Q: What does r2SCAN give for YPdCu<sub>4</sub> (space group F-43m, #216)?
A: The λ at the reflectance dip is 570 nm and the reflectivity at the dip wavelength is 49 %.

Q: What does GW (G0W0 from r²SCAN) give for BaSr4O5 (space group C2/m)?
A: The calculated energy band gap is 5.12 eV.

Q: What does r2SCAN give for LaYIn (space group I4mm, #107)?
A: The ρλ along the worst axis is 114 ×10⁻¹⁶ Ω m².

Q: What does r2SCAN give for CoRh<sub>2</sub> (space group P4/nmm, #129)?
A: The ρλ along the worst axis is 10.4 ×10⁻¹⁶ Ω m² and the transport spin polarisation is 3 %.

Q: What does r²SCAN+rVV10 give for Y<sub>5</sub>GeSe<sub>5</sub> (space group C2/m, #12)?
A: The ε<sub>2</sub>^inter(0.5 eV) is 2.3, the ε<sub>2</sub>^inter(0.75 eV) is 1.3, the ε<sub>2</sub>^inter(1 eV) is 3.1, the ε<sub>2</sub>^inter(1.25 eV) is 1.3, the ε<sub>2</sub>^inter(1.5 eV) is 2.4 and the ε<sub>2</sub>^inter(2 eV) is 5.8.

Q: What does WC give for TaMn<sub>2</sub> (space group I4/mmm, #139)?
A: The average volume per atom is 13.0 Å^3/atom.
In experiments on TaMn2 (P63/mmc), the volume is 13.26 Å³/atom (diffraction).

Q: What does r²SCAN + SOC give for Li<sub>7</sub>CrN<sub>4</sub> (space group P4<sub>2</sub>/nmc, #137)?
A: The Cr orbital moment for magnetization along the c axis is -0.003 μB and the chromium orbital moment m<sub>orb</sub> for S ∥ a is -0.017 μB.

Q: What does r2SCAN give for Sr<sub>2</sub>Rh<sub>4</sub>GeBi<sub>3</sub> (space group P-4m2, #115)?
A: The net magnetic moment μ is 0.05 μB per atom.